## Cd(VO)2(PO4)2 (space group Fdd2)
r2SCAN+U results
modulus of rigidity: 72.5 GPa
modulus of elasticity in tension: 184 GPa
lateral contraction ratio ν: 0.27
crystallographic density Dx: 4.41 g/cm3
modulus of hydrostatic compression: 129 GPa
elastic anisotropy (universal index): 0.20

## Ni(IO3)2·4H2O (space group P21/c, #14)
r2SCAN+rVV10 results
modulus of rigidity: 16.6 GPa
modulus of elasticity in tension: 41.4 GPa
lateral contraction ratio ν: 0.25
crystallographic density Dx: 3.73 g/cm3
modulus of hydrostatic compression: 25.6 GPa
elastic anisotropy (universal index): 1.1

## MnCr3(PO4)6 (space group P1, #1)
r2SCAN+U results
modulus of rigidity: 48.8 GPa
modulus of elasticity in tension: 118 GPa
lateral contraction ratio ν: 0.20
crystallographic density Dx: 3.15 g/cm3
modulus of hydrostatic compression: 65.9 GPa
elastic anisotropy (universal index): 0.45

## ThPo7O16 (space group Fm-3m, #225)
r2SCAN results
modulus of rigidity: 83 GPa
modulus of elasticity in tension: 216 GPa

## Heusler Au2MnIn
r2SCAN results
modulus of rigidity: 16.2 GPa
modulus of elasticity in tension: 46.5 GPa
lateral contraction ratio ν: 0.43
crystallographic density Dx: 13 g/cm3
modulus of hydrostatic compression: 113 GPa
elastic anisotropy (universal index): 28

## YZr2Sn (space group Cmcm, #63)
r2SCAN results
modulus of rigidity: 47.3 GPa
modulus of elasticity in tension: 118 GPa
lateral contraction ratio ν: 0.25
crystallographic density Dx: 6.29 g/cm3
modulus of hydrostatic compression: 78.8 GPa
elastic anisotropy (universal index): 0.82

## RbVP2S7 (space group C2, #5)
r2SCAN+rVV10 results
modulus of rigidity: 13.9 GPa
modulus of elasticity in tension: 35.0 GPa
lateral contraction ratio ν: 0.25
crystallographic density Dx: 2.68 g/cm3
modulus of hydrostatic compression: 21.3 GPa
elastic anisotropy (universal index): 2.2

## BaMgAlGe2 (space group I-4m2)
r2SCAN results
modulus of rigidity: 29.0 GPa
modulus of elasticity in tension: 72.2 GPa
lateral contraction ratio ν: 0.24
crystallographic density Dx: 4.62 g/cm3
modulus of hydrostatic compression: 44.1 GPa
elastic anisotropy (universal index): 1.1

## cobalt(II) telluride (CoTe) (space group P4/nmm, #129)
r2SCAN+rVV10 results
modulus of rigidity: 23.6 GPa
modulus of elasticity in tension: 56.5 GPa
lateral contraction ratio ν: 0.20
crystallographic density Dx: 7.04 g/cm3
modulus of hydrostatic compression: 30.2 GPa
elastic anisotropy (universal index): 0.55
lab value: CoTe (B8, P63/mmc): density 8.77 g/cm³

## ZrMn3Rh4 (space group Im-3m)
r2SCAN results
modulus of rigidity: 82.5 GPa
modulus of elasticity in tension: 215 GPa
lateral contraction ratio ν: 0.30
crystallographic density Dx: 9.28 g/cm3
modulus of hydrostatic compression: 179 GPa
elastic anisotropy (universal index): 0.14

## PtTl2 (space group I4/mcm, #140)
r2SCAN+rVV10 results
modulus of rigidity: 27 GPa
modulus of elasticity in tension: 72 GPa

## cubic sodium tetraselenophosphate (space group I-43m, #217)
r2SCAN results
modulus of rigidity: 6.4 GPa
modulus of elasticity in tension: 17.6 GPa
lateral contraction ratio ν: 0.37
crystallographic density Dx: 3.54 g/cm3
modulus of hydrostatic compression: 23.3 GPa
elastic anisotropy (universal index): 2.1

## Hf3InC (space group Pm-3m), no spin
r2SCAN results
modulus of rigidity: 83.1 GPa
modulus of elasticity in tension: 211 GPa

## MnPdRhS4 (space group Imma, #74)
r2SCAN results
modulus of rigidity: 25.6 GPa
modulus of elasticity in tension: 71.0 GPa
lateral contraction ratio ν: 0.39
crystallographic density Dx: 5.34 g/cm3
modulus of hydrostatic compression: 103 GPa
elastic anisotropy (universal index): 0.15

## AgZn4In (space group F-43m)
r2SCAN results
modulus of rigidity: 14.7 GPa
modulus of elasticity in tension: 41.6 GPa
lateral contraction ratio ν: 0.41
crystallographic density Dx: 8.16 g/cm3
modulus of hydrostatic compression: 77.9 GPa
elastic anisotropy (universal index): 0.01

## Ba2NiCuSb2 (space group P-6m2, #187)
r2SCAN+rVV10 results
modulus of rigidity: 29.0 GPa
modulus of elasticity in tension: 73.9 GPa
lateral contraction ratio ν: 0.28
crystallographic density Dx: 6.29 g/cm3
modulus of hydrostatic compression: 54.3 GPa
elastic anisotropy (universal index): 0.08

## Mn4Se3S2 (space group C2/m, #12)
r2SCAN results
modulus of rigidity: 32.0 GPa
modulus of elasticity in tension: 81.1 GPa
lateral contraction ratio ν: 0.26
crystallographic density Dx: 4.86 g/cm3
modulus of hydrostatic compression: 56.3 GPa
elastic anisotropy (universal index): 0.23

## Ba2Zr6BCl17 (space group I4/m)
r2SCAN+rVV10 results
modulus of rigidity: 17.5 GPa
modulus of elasticity in tension: 42.7 GPa
lateral contraction ratio ν: 0.22
crystallographic density Dx: 3.71 g/cm3
modulus of hydrostatic compression: 24.7 GPa
elastic anisotropy (universal index): 0.34

## Ca9As3N2 (space group P-3m1)
r2SCAN results
modulus of rigidity: 32.3 GPa
modulus of elasticity in tension: 79.8 GPa
lateral contraction ratio ν: 0.24
crystallographic density Dx: 3.14 g/cm3
modulus of hydrostatic compression: 50.4 GPa
elastic anisotropy (universal index): 0.60

## Sr2Ag3Zn4Al (space group P-4m2, #115)
r2SCAN results
modulus of rigidity: 15.7 GPa
modulus of elasticity in tension: 43.2 GPa
lateral contraction ratio ν: 0.38
crystallographic density Dx: 6.10 g/cm3
modulus of hydrostatic compression: 57.6 GPa
elastic anisotropy (universal index): 0.76

## rock-salt silver(I) bromide
r2SCAN results
modulus of rigidity: 10.1 GPa
modulus of elasticity in tension: 28.3 GPa
lateral contraction ratio ν: 0.40
crystallographic density Dx: 6.44 g/cm3
modulus of hydrostatic compression: 45.5 GPa
elastic anisotropy (universal index): 0.70
lab value: shear modulus 8.7 GPa (isotropic-solid value), Young's modulus 24.7 GPa, Poisson's ratio 0.399 (rock salt, single crystal, 300 K, Hill average of measured single-crystal constants, ultrasonic pulse), density 6.47 g/cm³ (face centered cubic), bulk modulus 40.5 GPa (300 K)

## Ni3ZrS3 (space group R-3)
r2SCAN results
modulus of rigidity: 63.1 GPa
modulus of elasticity in tension: 162 GPa
lateral contraction ratio ν: 0.29
crystallographic density Dx: 5.79 g/cm3
modulus of hydrostatic compression: 127 GPa
elastic anisotropy (universal index): 0.24

## La2AuZnGe2 (space group Pmm2, #25)
r2SCAN results
modulus of rigidity: 50 GPa
modulus of elasticity in tension: 124 GPa

## YHf2N3 (space group P-3m1)
r2SCAN results
modulus of rigidity: 169 GPa
modulus of elasticity in tension: 412 GPa

## BaNiFeF7 (space group Cc, #9)
r2SCAN+U results
modulus of rigidity: 31.7 GPa
modulus of elasticity in tension: 81.8 GPa
lateral contraction ratio ν: 0.29
crystallographic density Dx: 4.87 g/cm3
modulus of hydrostatic compression: 65.2 GPa
elastic anisotropy (universal index): 0.46

## V2CrRh (space group P4/mmm)
r2SCAN results
modulus of rigidity: 89.5 GPa
modulus of elasticity in tension: 226 GPa
lateral contraction ratio ν: 0.26
crystallographic density Dx: 8.11 g/cm3
modulus of hydrostatic compression: 157 GPa
elastic anisotropy (universal index): 0.07

## LiLa2Mg16 (space group R3m, #160)
r2SCAN results
modulus of rigidity: 26 GPa
modulus of elasticity in tension: 64 GPa

## Ti4SiC3 (space group R-3m, #166)
r2SCAN results
modulus of rigidity: 162 GPa
modulus of elasticity in tension: 385 GPa

## L12 Pt3Sn
r2SCAN results
modulus of rigidity: 64.3 GPa
modulus of elasticity in tension: 176 GPa
lateral contraction ratio ν: 0.37
crystallographic density Dx: 17.9 g/cm3
modulus of hydrostatic compression: 222 GPa
elastic anisotropy (universal index): 0.24

## Sr2In5Sn (space group I4mm, #107)
r2SCAN results
modulus of rigidity: 20.6 GPa
modulus of elasticity in tension: 50.9 GPa
lateral contraction ratio ν: 0.24
crystallographic density Dx: 6.02 g/cm3
modulus of hydrostatic compression: 30.1 GPa
elastic anisotropy (universal index): 0.88

## La6MgGe2S14 (space group P3)
r2SCAN results
modulus of rigidity: 33.4 GPa
modulus of elasticity in tension: 85.3 GPa
lateral contraction ratio ν: 0.28
crystallographic density Dx: 4.40 g/cm3
modulus of hydrostatic compression: 64.1 GPa
elastic anisotropy (universal index): 0.14

## BaCo2(PO4)2 (space group R-3, #148)
r2SCAN+U results
modulus of rigidity: 47.9 GPa
modulus of elasticity in tension: 120 GPa
lateral contraction ratio ν: 0.25
crystallographic density Dx: 4.66 g/cm3
modulus of hydrostatic compression: 67.9 GPa
elastic anisotropy (universal index): 0.96